Crystal & Space group & Case & Method & V/N [A^3/atom] & measured \\
\hline
Ag2ThF6 & P-62m & - & DFT (r2SCAN) & 14.3 & - \\
fcc VH$_{2}$ & - & ε$_{biax}$ = -0.5% in the (001) plane & DFT (r2SCAN) & 6.1 & unstrained VH2 (Fm-3m): volume = 6.49 Å³/atom (diffraction) \\
GdIr$_{2}$Ge$_{2}$ & No. 139 & - & DFT (r2SCAN) & 17.7 & - \\
Ca5SiSb2 & R-3m & - & DFT (r2SCAN) & 32.8 & - \\
K$_{3}$BP$_{2}$ & No. 71 & - & DFT (PBE) & 30.4 & K3BP2 (C2/c): volume = 29.20 Å³/atom (diffraction) \\
TlSbS$_{2}$ & No. 13 & - & r2SCAN+rVV10 & 26.8 & TlSbS2 (P-1): volume = 26.66 Å³/atom (diffraction) \\
hcp Y & No. 194 & - & DFT-LDA & 30.1 & volume = 33.18 Å³/atom (diffraction) \\
Pd & - & - & DFT (r2SCAN) & 14.9 & volume = 14.71 Å³/atom (diffraction) \\
TaNbCN & No. 8 & under an applied pressure of 6 GPa & DFT (PBE) & 11.0 & - \\
Sn2Si4C5Ge & Pm & +1.2% uniaxial strain along [100] & DFT (r2SCAN) & 13.3 & - \\
Li$_{8}$Pb$_{2}$Bi & No. 166 & - & DFT (r2SCAN) & 19.0 & - \\
Co2IO6 & P42nm & - & DFT (r2SCAN) & 10.1 & - \\
H2Cl2O5 & Cm & - & r2SCAN+D4 & 13.8 & - \\
Li$_{2}$Sc$_{3}$O$_{5}$ & No. 12 & - & DFT (PBEsol) & 10.0 & - \\
LiZnP & No. 216 & - & DFT (PBEsol) & 15.2 & volume = 16.08 Å³/atom (diffraction) \\
YSiCl5 & C2/m & - & r2SCAN+D4 & 30.6 & - \\
CuHgSCl & No. 10 & - & r2SCAN+rVV10 & 21.4 & CuHgSCl (Pbam): volume = 22.36 Å³/atom (diffraction) \\
anatase TiO$_{2}$ & No. 141 & - & PET-OMat-S (machine-learned potential) & 11.7 & volume = 11.35 Å³/atom (298 K, diffraction) \\
Nb$_{2}$NH & No. 156 & - & DFT (r2SCAN) & 10.8 & - \\
Na$_{2}$SnO$_{3}$ & No. 12 & - & DFT (r2SCAN) & 12.0 & - \\
CuF4 & Fdd2 & - & r2SCAN+rVV10 & 10.8 & - \\
Zn$_{4}$Si$_{2}$O$_{7}$(OH)$_{2}$·H$_{2}$O & No. 44 & - & DFT (PBE) & 12.0 & volume = 11.46 Å³/atom (70 K, diffraction) \\
ScInAlN3 & P3m1 & - & DFT (r2SCAN) & 10.8 & - \\
CsCl-type TiOs & - & - & DFT (PBE) & 14.8 & volume = 14.61 Å³/atom (diffraction) \\